DFT results

With HSE06, we obtain for alpha-LiFeO2-type LiInO2 a calculated minimum direct band gap of 4.11 eV.

Calculations on Ba4Sr5Ir (I4/mmm) with r2SCAN (remark: metallic, and in good metals electrons carry most of the heat) yield a ratio of bulk to shear moduli (K/G) of 1.56, a longitudinal sound velocity v_L of 2.39 km s⁻¹, a shear-wave speed c_s of 1.41 km s⁻¹, an average sound speed v_avg of 1.56 km s⁻¹, a characteristic Debye temperature Θ of 123 K and a minimum lattice thermal conductivity κ_min of 0.20 W/mK.

Calculations on C22H15I2O6P (No. 1) with rVV10 yield a VRH shear modulus G of 4.49 GPa, a polycrystalline Young's modulus (Hill) of 11.98 GPa and a ν (Hill average) of 0.333.

With r2SCAN+rVV10, we obtain for C6H18SSi2 (No. 15) an elastic shear modulus of 2.9 GPa, an elastic modulus of 7.7 GPa, a Poisson's coefficient ν of 0.32, a volumetric mass density of 1.11 g/cc, a bulk modulus of 6.8 GPa and an A_U of 6.6.

With r2SCAN+U, we obtain for Eu2AmMoO6 (P-1) a net magnetization of 2.1 Bohr magnetons per atom.

With r2SCAN+rVV10, we obtain for Na2CaPbCl6 (R3) an in-plane (ab) hole effective mass of 4.8 m_0 and a hole effective mass along the c axis of 15 m_0.

With r2SCAN+U and PBEsol+U, we obtain for V4O9 (C2/m) an ε_inf of 5.02, a lattice contribution to the static dielectric constant of 4.37, an index of refraction of 2.24, an optical anisotropy Δn of 0.240, an electronic zero-frequency reflectivity R(0) of 0.146 and an electronic polarizability of 24.0 Å³ per formula unit.

Calculations on CoPtTe4 (P2/m) with r2SCAN+rVV10 yield a free-carrier plasma frequency of 3.94 eV, a root mean square (RMS) electron velocity on the Fermi surface of 7.16 ×10⁵ m/s, a resistivity–mean free path product (ρλ) of 24.1 ×10⁻¹⁶ Ω m², a minimum plasma frequency of 3.10 eV, a largest intraband plasma frequency of 4.36 eV and a ρλ product along the best axis of 19.8 ×10⁻¹⁶ Ω m².

Calculations on NiTeSe3 (No. 12) with r2SCAN yield a D(E_F) with spin-orbit interaction of 0.44 per eV per atom.

With r2SCAN+D4, we obtain for RbSb (No. 19) a mean atomic volume of 43 A^3/atom. Experiment gives it a volume of 42.17 Å³/atom (diffraction).

Calculations on AgZnIn3 (No. 11) with r2SCAN yield a ρλ product along the least favorable axis of 16.1 ×10⁻¹⁶ Ω m².

Calculations on NbNi4Rh (No. 216) with r2SCAN yield an absorption cross section per unit volume of a small sphere in water from 400 to 700 nm of 9.3 μm²/μm³ and an absorption cross section per unit volume of a small sphere in water from 700 to 1350 nm of 3.0 μm²/μm³.

Calculations on Sn3O4 (No. 55) with r2SCAN yield an electron effective mass of 0.58 m_0.

Calculations on YZrP (I4/mmm) with r2SCAN yield a mean atomic volume of 21 A^3/atom.

With r2SCAN+rVV10 with HSE06 band edges, we obtain for a V_S center in hexagonal CdS (in the growth regime where the defect forms most readily) (remark: further charges may be stable) a defect formation energy with E_F halfway between the VBM and CBM of 1.24 eV.

Calculations on Rb3Tm2SbTe6 (No. 12) with r2SCAN+rVV10 yield an electron DOS effective mass of 2.5 m_0, an effective conduction band density of states (300 K) of 9.9e+19 cm⁻³, an energy of the next conduction band above the lowest one of 0.04 eV, an effective hole mass of 1.1 m_0, a m_h* (DOS) of 5.0 m_0 and a N_v at 300 K of 2.8e+20 cm⁻³.